Calculated properties

* CePtSi in I41md: rVV10+SOC calculated band gap 0.00 eV; vs measured: band gap 0 eV (a metal, no gap)